| Compound | Space group | System | lab value | Theory | Remark | Result |
|---|---|---|---|---|---|---|
| ZnH4C4O4 | C2 | - | - | r2SCAN shifted to the HSE06 gap | - | long-wavelength index of refraction 1.57; electronic part of the relative permittivity (ε_el) 2.48; index of refraction at 589 nm 1.59; long-wavelength birefringence 0.148; Δn at 589 nm 0.156; V_d 59 |
| SrMg₂Sn₂ intermetallic | P2₁/m | - | - | r2SCAN meta-GGA | - | average imaginary part of the interband relative permittivity (800–2500 nm) 18 |
| CaGa₂Se₄ (calcium selenogallate) | I422 | Se_Ga | - | r2SCAN+rVV10 with HSE06 band edges | further charges may be stable | number of unpaired electrons (q = +3) 0.00; number of unpaired electrons (q = +2) 1; number of unpaired electrons (q = +1) 0.00; number of unpaired electrons (q = 0) 1; number of unpaired electrons (q = -1) 0.00; number of unpaired electrons (q = -3) 0.00 |
| KAs4O6At | P6/mmm | - | - | r2SCAN+rVV10 | - | main component V_zz of the EFG tensor at K 1.56 ×10²¹ V/m²; quadrupole asymmetry parameter for potassium 0.00; magnitude of the K quadrupole coupling constant 2.27 MHz; highest K NQR frequency 1.14 MHz; main component V_zz of the EFG tensor at As -24.0 ×10²¹ V/m²; quadrupole asymmetry parameter for arsenic 0.00 |
| strontium palladium gallium antimonide (Sr₂Pd₄GaSb₃) | P4̄m2 | - | - | r2SCAN meta-GGA | - | resistivity–mean free path product along the worst axis 21.9 ×10⁻¹⁶ Ω m² |
| calcium niobium oxide (Ca₃Nb₂O₈) | R3̄m | - | - | r2SCANh | - | electronic part of the relative permittivity (ε_el) 3.39; lowest optical phonon frequency at Γ -89 cm-1; maximum zone-center phonon frequency with LO-TO splitting 964 cm-1 |
| Ca₂N₂F | C2/c | - | - | HSE06+SOC | - | intrinsic carrier concentration at 300 K 3.1e+21 per cm³; intrinsic carrier concentration at 600 K 3.1e+21 per cm³; intrinsic carrier concentration at 900 K 3.2e+21 per cm³ |
| Hf₂S (dihafnium sulfide) | P6₃/mmc | -0.75% biaxial strain in the (0001) plane | - | rev-vdW-DF2 | doubtful | density of electronic states g(E) within roughly 0.2 eV on either side of the Fermi level 0.492 states/eV per atom |
| yttrium aluminum nitride (YAl₃N₄) | Cm | V_Y | - | HSE06 hybrid DFT | - | (0/1+) level relative to the valence band maximum 1.33 eV; donor ionization energy (0/1+) 2.41 eV; acceptor ionization energy (1−/0) 2.24 eV; (1−/0) level's depth below the conduction band minimum 1.50 eV; (3−/1−) level relative to the valence band maximum 2.97 eV; (3−/1−) level's depth below the conduction band minimum 0.77 eV |
| Mg3HgS4 | Pmn21 | - | - | r2SCAN meta-GGA | - | slope of E_g(T) at 300 K from lattice expansion alone -0.06 meV/K; lattice expansion contribution to the zero-point renormalization of the band gap -17 meV; implicit (lattice dilation) shift of E_g at 300 K from its static-lattice value -5 meV |
| Hf2ZrN4 | Pnma | - | - | r2SCAN+rVV10 | - | bulk modulus K 218 GPa |
| neodymium copper silicide (Nd₃Cu₄Si₄) | Immm | - | - | r2SCAN meta-GGA | - | r2SCAN plasma frequency 3.54 eV; ρ(300 K) for 8 nm × 8 nm wire from r2SCAN 40.0 μΩ cm; phonon-limited resistivity at 77 K from the Ziman formula (r2SCAN) 4.53 μΩ cm; Drude momentum relaxation time at T = 300 K calculated with r²SCAN 12.4 fs; phonon-limited temperature coefficient of resistivity α (r2SCAN, 300 K) 0.375 % per K; ratio of the resistivity along the least conductive direction to that along the most conductive 2.24 |
| Eu₃(BO₃)₂ | C2/c | at 300 K | - | r2SCAN meta-GGA | - | frequency below which phonons contribute 50% of κ_L 45 cm-1; frequency below which phonons contribute 90% of κ_L 109 cm-1 |
| lanthanum cobalt carbide (La₃CoC₄) | C2/m | - | - | r2SCAN meta-GGA | - | mean Bader atomic volume of lanthanum 21.8 Å^3; mean Bader atomic volume of cobalt 15.9 Å^3; mean Bader atomic volume of carbon 13.7 Å^3 |
| trigonal MgO₂H₂ (0001)/rhombohedral KPrS₂ (0001) interface | - | - | - | r2SCAN+rVV10 with HSE06 band edges | 4f levels left out | valence-band edge of MgO₂H₂ above that of KPrS₂ -2.90 eV; conduction-band edge of MgO₂H₂ above that of KPrS₂ 0.57 eV |
| TaSn intermetallic | I4/mmm | on the lattice of VSn | - | DFT-LDA | - | calculated energy gap 0.00 eV |
| La3Cu2Sn4 | C2/m | - | - | r2SCAN meta-GGA | - | plasma frequency ω_p 2.50 eV; RMS Fermi velocity 3.60 ×10⁵ m/s; ρλ 31.7 ×10⁻¹⁶ Ω m²; smallest intraband plasma frequency 1.65 eV; ħω_p (max) 2.87 eV; resistivity–mean free path product along the best axis 25.3 ×10⁻¹⁶ Ω m² |
| Rh₃Se₈ contact to α-Ga₂O₃ (0001) | - | - | - | r2SCAN meta-GGA | - | interface energy E_int 1.44 J m-2 |
| KTP-type potassium germanyl phosphate | - | Tm incorporated on the K sublattice, 4a position with (x, y, z) = (0.12, 0.78, 0.25) | - | r2SCAN with HSE06 band edges | further charges may be stable; 4f levels left out | (0/2+) level relative to the valence band maximum 3.91 eV; (0/2+) level's depth below the conduction band minimum 1.73 eV |
| LaAg₂InO₂Se₂ | P4mm | - | - | LAK | - | volume 20.2 Å³/atom |
| Co-åkermanite (Ca₂CoSi₂O₇) | - | - | - | r2SCAN+U | - | shear modulus 34 GPa; Young's modulus E 92 GPa |
| Ru2CoAl2 | I4/mmm | - | - | HISS | - | density of electronic states g(E) within roughly 0.2 eV on either side of the Fermi level 0.215 states/eV per atom; spin polarization ratio near the Fermi energy 16.08 %; maximum local spin moment 2.466 μB |
| FeIr₂ intermetallic | P3̄m1 | - | - | r2SCAN meta-GGA | - | calculated band gap including spin-orbit coupling 0.00 eV |
| calcium tin selenide (CaSnSe₂) | R3̄m | - | - | DFT (PBEsol) | - | hole conductivity effective mass (directional harmonic mean) 0.243 m0; polycrystalline shear modulus in the Voigt-Reuss-Hill approximation 30.06 GPa; VRH Young's modulus 75.95 GPa; stiffness matrix element C11 88.39 GPa; stiffness matrix element C12 27.61 GPa |
| SrPdTeO6 | P312 | at 300 K | - | r2SCAN meta-GGA | - | frequency below which phonons contribute 50% of κ_L 77 cm-1; frequency below which phonons contribute 90% of κ_L 210 cm-1 |
| titanium vanadium oxide (TiV₂O₄) | Fd3̄m | start: r²SCAN | - | G₀W₀@r2SCAN | - | E_g (G0W0/r2SCAN) 1.22 eV; minimum spin-conserving direct band gap (r2SCAN+G0W0) 1.26 eV; CBM spin splitting (G0W0, r²SCAN starting point) 0.00 eV; energy separation between the spin-up and spin-down valence band maxima in single-shot GW starting from r2SCAN 0.00 eV |
| Cd2Zn5Te7 | R3m | - | - | r2SCAN meta-GGA | - | volume 30.4 Å³/atom |
| BaSeO4 | Pnma | - | formation enthalpy -1144 kJ/mol (298.15 K, calorimetry of Selivanova et al.) | r2SCAN meta-GGA | - | E_form -1.88 eV atom⁻¹ |
| strontium magnesium antimonide (Sr₂MgSb₂) | Cmc2₁ | - | - | r2SCAN+SOC | The undoped crystal's own electrons and holes change the coefficient by 10 μV/K or more up to 10¹⁸ per cm³ at 900 K, and the second set's often at heavier doping and lower temperature too. Those values hang on the gap, and on giving electrons and holes the same relaxation time. r2SCAN usually makes a gap too narrow. HSE06 gives these bands a gap of 1.17 eV | relaxation-time-normalized electrical conductivity of the undoped crystal parallel to the a axis at 600 K 0.00034 ×10¹⁸ per Ω m s; relaxation-time-normalized electrical conductivity of the undoped crystal parallel to the a axis at 900 K 0.018 ×10¹⁸ per Ω m s; intrinsic σ/τ along b at 600 K 0.00011 ×10¹⁸ per Ω m s; intrinsic σ/τ along b at 900 K 0.0056 ×10¹⁸ per Ω m s; undoped electrical conductivity over relaxation time along the c axis at 600 K 0.00012 ×10¹⁸ per Ω m s; undoped electrical conductivity over relaxation time along the c axis at 900 K 0.0063 ×10¹⁸ per Ω m s |
| NiFe2(PO4)2 | P21 | - | - | r2SCAN+U | - | energy above the hull (EAH) 15 meV/atom; ρ_calc 4.07 g/cm³ |
| yttrium zinc antimonide (Y₆Zn₂Sb) | Immm | - | - | r2SCAN meta-GGA | - | density of states at the Fermi level with spin-orbit coupling 0.60 per eV per atom |
| ordered In₀.₅Al₁.₅O₃ | P2₁/c | - | - | r2SCAN meta-GGA | - | ρ_calc 4.49 g/cm³; signed distance to the hull of all other phases (positive above) 61 meV/atom; atomisation energy per atom 5.91 eV atom⁻¹ |